DFT results

| compound | space group | case | functional | result | expt. |
|---|---|---|---|---|---|
| MgCrF4 | C2/c | - | r2SCAN+U | average Bader volume of Mg 4.6 Å3; average Bader volume of Cr 11.2 Å3; average Bader volume of F 13.8 Å3 | - |
| chalcopyrite CuGaSe2 | I-42d | Cu_Ga, in the growth environment that most promotes this defect | r2SCAN with HSE06 band edges | defect formation energy at the valence band maximum (q = -2) 1.83 eV | - |
| Bi2Hg4TaF12 | P1 | - | r²SCAN | G 6 GPa; Young modulus 17 GPa | - |
| C10H8F3LiN4O | P-1 | - | r2SCAN+rVV10 | ⟨q_Bader⟩(Li) 0.91 e; ⟨q_Bader⟩(C) 0.71 e; ⟨q_Bader⟩(O) -1.15 e; ⟨q_Bader⟩(N) -1.27 e; ⟨q_Bader⟩(H) 0.03 e; ⟨q_Bader⟩(F) -0.68 e | - |
| Sr3Pd4Zn4 | I-43m | - | r²SCAN | formation energy -0.54 eV per atom | - |
| Bi3O2(AsO4)2 | P-1 | - | r²SCAN | hull distance 61 meV atom⁻¹; cohesive energy of the solid 4.04 eV per atom; mass per unit volume 7.26 g/cm³; DFT+SOC formation energy -1.200 eV per atom | - |
| Y3Ir2AuZn3 | P-62m | - | r²SCAN | cell volume per atom 19.4 A^3/atom | - |
| Ni5O6 | C2/m | - | r2SCAN+U | n(Ni 3d) per atom summed over filled states 8.2; centre of gravity of the occupied Ni 3d states with respect to the top of the valence band -3.30 eV; n(O 2p) per atom summed over filled states 5.1; centre of gravity of the occupied O 2p states with respect to the top of the valence band -3.67 eV | - |
| B8 MgTe | - | - | LDA | calculated Eg 0.77 eV | MgTe (F-43m): band gap = 3.67 eV (2 K) |
| BaO2 | P2_1/c | - | r²SCAN | first-neighbor distance r(O–O) 1.48 Å; shortest Ba–O bond length 2.60 Å | - |
| Cu2ZnSiTeS3 | Cm | - | r²SCAN | powder d_eff 20.4 pm/V; maximum SHG coefficient d for parallel pump and harmonic polarizations 43.7 pm/V; Miller's delta 0.068 pm/V | - |
| Zr8Co2Ru | C2/m | - | r²SCAN | net magnetization 0.00 μB per atom | - |
| Sr5Bi2Sb2 | Cmce | - | r2SCAN with spin–orbit coupling | r2SCAN band gap with spin-orbit coupling 0.00 eV | - |
| Cu3O2(PO4) | Cmc2_1 | - | r²SCAN | calculated V(∂Eg^dir/∂V) 0.41 eV; log-log slope of magnetic moment versus volume -0.15; hydrostatic bulk modulus 45.1 GPa | - |
| K2Ga2Se3 | C2/m | - | HSE06 | calculated direct band gap 2.12 eV; calculated electronic band gap Eg with SOC included 2.10 eV | - |
| Zn3Te2Se | Cc | Ni_Zn, on the 4a site, fractional coordinates 0.0, 0.24, 0.52 | r2SCAN+rVV10 with HSE06 band edges | zero-phonon line for hole capture in charge state -1 1.33 eV; dFC (hole capture, initial charge state -1) 0.14 eV; PL peak position for radiative hole capture by the -1 charge state 1.19 eV; free-to-bound emission linewidth at 300 K (hole capture in charge state -1) 0.20 eV | - |
| Ta2Ni9Cu | P4/mmm | - | r²SCAN | g(EF) 0.44 per eV per atom | - |
| InGa3 | P63/mmc | - | r²SCAN | unscreened plasma energy of the conduction electrons 10.30 eV; smallest eigenvalue of the unscreened plasma frequency tensor 9.50 eV; lowest bulk plasmon energy 12.70 eV; −ε′/ε″ (633 nm) 3.6; αs (opaque sample) 7 %; VLT (10 nm film) 10 % | - |
| Ba2Au3InGe4 | P-4m2 | - | r²SCAN | imaginary part of the dielectric constant due to interband transitions at 0.5 eV 62; imaginary part of the dielectric constant due to interband transitions at 0.75 eV 39; imaginary part of the dielectric constant due to interband transitions at 1 eV 22; imaginary part of the dielectric constant due to interband transitions at 1.25 eV 18; imaginary part of the dielectric constant due to interband transitions at 1.5 eV 14; imaginary part of the dielectric constant due to interband transitions at 2 eV 18 | - |
| AgCd2GaS4 | Pm | - | r²SCAN | mean distance between the sulfur site and the 4 closest atoms 2.495 Å | - |
| BaInGe | P3m1 | - | r²SCAN | g(EF) 0.41 per eV per atom | - |
| Ca2PdPt3Sb4 | P-4m2 | - | r²SCAN | bare plasma frequency ωpl 4.05 eV; root mean square (RMS) electron velocity on the Fermi surface 5.90 ×10⁵ m/s; ρ0λ product 19.3 ×10⁻¹⁶ Ω m²; lowest Drude plasma frequency 3.55 eV; largest principal plasma frequency 4.28 eV; ρ0λ along the best axis 17.1 ×10⁻¹⁶ Ω m² | - |
| Cs2TeS | Pnma | - | r2SCAN+rVV10 | principal EFG component Vzz at the S site 18.2 ×10²¹ V/m²; asymmetry parameter η of the S EFG tensor 0.27; S NQCC (absolute value) 30.5 MHz; S NQR frequency ν_NQR (highest line) 15.4 MHz | - |
| Ru2CuAl6 | C2/m | Immm-ordered | r2SCAN+SOC | cell volume per atom 16.5 A^3/atom | - |